r²SCAN+U gives Ni₂TiO₄ (nickel orthotitanate) (No. 227) (300 K) a phononic part of the thermal conductivity of 24 W/(m K), a lattice thermal conductivity κ_pure of isotopically pure material of 25 W/(m K), a phonon thermal conductivity for a grain size of 100 nm of 11 W/(m K), a lattice component of thermal diffusivity of 8.0 mm²/s, a heat capacity at constant volume (Cv) of 3.04 MJ/(m³ K) and a heat-capacity-weighted anharmonic linewidth-to-frequency ratio in percent of 1.3.

r²SCAN gives La₃AgO₆ (lanthanum silver oxide) (No. 10) a lowest zone-center optical phonon frequency (negative if imaginary) of 48.40 cm-1, an average electronic part of the relative permittivity of 5.233 and a polarization-averaged long-wavelength refractive index of 2.288.

r²SCAN predicts that Ce₂PdZnO₆ (cerium palladium zinc oxide) (No. 148) has a formation energy from the elements of -2.39 eV/atom.

r²SCAN+rVV10 predicts that InGeSe (No. 166) has a C11 of 90.1 GPa, a C12 of 27.3 GPa, a C13 of 14.2 GPa, a C33 of 44.9 GPa, a C44 of 12.4 GPa and a C14 of -1.3 GPa.

r²SCAN with HSE06 band edges predicts that the Hᵢ defect in CaMgSi₂O₆ (calcium magnesium metasilicate) (No. 15) has a charge-state transition level (+/-) referenced to the VBM of 3.94 eV and a charge-state transition level (+/-) under the CBM of 2.56 eV.

PBEsol+D3 predicts that Na₂GeO₃ (sodium germanate) (No. 36) has an electron effective mass m* of 0.42 m_0.

HSE predicts that intermetallic TaTiW₂ (No. 131) (remark: doubtful: it includes the strain energy of another functional's geometry) has a formation energy from the elements of 0.05 eV/atom.

r²SCAN predicts that intermetallic MoCu₃Co₂ (No. 187) (at the lattice parameters of MoRu₃Co₂) has a DOS within ~0.2 eV of EF of 0.642 states/eV per atom, a spin polarisation of the electronic states near the Fermi level of -35.82 % and a maximum local spin moment of 2.064 μ_B.

r²SCAN+rVV10 gives CsMnTe2 (C2/m) an electron effective mass m* of 1.20 m_0.

r²SCAN+rVV10 gives amorphous Ge31Se46S23 (remark: a learned potential made the glass) a mass per unit volume of 3.55 g/cm^3.

r²SCAN+rVV10 predicts that Rb2Tl2Te3 (C2/m) has a Fermi-level DOS including spin-orbit effects of 0.03 per eV per atom.

r²SCAN predicts that intermetallic CoRh₃Cu₄Al₈ (No. 44) (under biaxial strain of +0.75% in the (001) plane) has a maximum first-shell bond length around copper of 2.904 Å and a relative change in the (001) interplanar spacing of -0.382 %.

HSE predicts that AuF₃ (gold(III) fluoride) (No. 182) has a computed Eg of 0.00 eV.

r²SCAN+D3(BJ) predicts that the S_Se defect (site 3 of 7) in TiMo₃Se₇Te (No. 1) (1/14 substitution) has a ΔE_sub of -0.39 eV.

r²SCAN+rVV10 with HSE06 band edges gives PbI₂(0001) on top of TlI(010) a VBM of PbI₂ relative to TlI of -1.21 eV and a CBM of PbI₂ relative to TlI of -1.26 eV.

RPA@r²SCAN gives ZnN₂ (zinc nitride) (No. 191) (remark: doubtful: it includes the strain energy of another functional's geometry) a formation energy from the elements of 0.34 eV/atom.

r²SCAN gives SrCa₂SbO₆ (No. 1) a first-order pressure coefficient of the electronic gap of -1.1 meV/GPa, a computed change in band gap per unit volumetric strain of 0.11 eV, a computed dE_g^dir/d ln V of 0.04 eV, a d(log moment)/d(log volume) of 0.17 and a hydrostatic bulk modulus of 98.9 GPa.

r²SCAN predicts that Tutton salt K₂Zn(SeO₄)₂·6H₂O has an electron effective mass in a direction tilted 6 degrees from the a axis of 0.59 m_0, an electron effective mass at 6° from the normal to the ab plane of 0.61 m_0 and a b-axis electron effective mass of 0.62 m_0.

r²SCAN+rVV10 gives LiNbCl₆ (lithium hexachloroniobate) (No. 148) a hole effective mass mh* in the (001) plane of 3.5 m_0 and an effective mass of holes in the c direction of 1.8 m_0.

r²SCAN+DMFT at 600 K with U = 4.5 eV and a fixed double counting predicts that intermetallic Nb₂V₁₀Au₃Hg (No. 47) (u: 4.5, double counting: fixed, bands: r2scan, kelvin: 600) has a magnetic-ion PDOS normalized to the total DOS at the poorer DMFT gap edge (0 when the gap is absent or determined by a wide band) of 0.00 %.

r²SCAN gives intermetallic V₃Rh (No. 63) an unscreened plasma frequency of 3.78 eV, an RMS Fermi velocity of 3.54 ×10⁵ m/s, a resistivity–mean free path product (ρλ) of 13.2 ×10⁻¹⁶ Ω m², a minimum plasma frequency of 3.51 eV, a largest principal plasma frequency of 3.93 eV and a ρλ product along the best axis of 12.2 ×10⁻¹⁶ Ω m².

r²SCAN predicts that Ca₂RhIr₃As₄ (calcium rhodium iridium arsenide) (No. 115) has a mean atomic volume of 18.0 A^3/atom.

r²SCAN+rVV10 gives NiPS₃ (nickel phosphorus trisulfide) (No. 148) (300 K) a frequency at which the normalised accumulated lattice thermal conductivity for 100 nm crystallites reaches 50% of 74 cm-1 and a frequency at which the normalised accumulated lattice thermal conductivity for 100 nm crystallites reaches 90% of 135 cm-1.

In experiments on SnS (Pnma), the band gap is 1.16 eV (orthorhombic (GeS-type, Pnma), single crystal, 20 K, x-polarised optical absorption). HSE06+D3 gives SnS (Pnma) a computed Eg of 0.49 eV.